Compound	Space group	Theory	Result	measured
FeS	P4/nmm	PBEsol+DMFT	Sommerfeld constant 3.100 mJ/(mol K²)	Sommerfeld coefficient 5.1 mJ/(mol K²) (at a low temperature, from the heat capacity, on a single crystal)
Bi2Se	P-3m1	r2SCAN+rVV10	E_above_hull 7 meV per atom; cohesive energy per atom 2.84 eV/atom; density of states at the Fermi energy 0.05 per eV per atom; unrenormalised electronic heat capacity coefficient 0.36 mJ/(mol K²); mass per unit volume 8.67 g/cm^3; formation enthalpy with spin-orbit coupling -0.198 eV/atom	-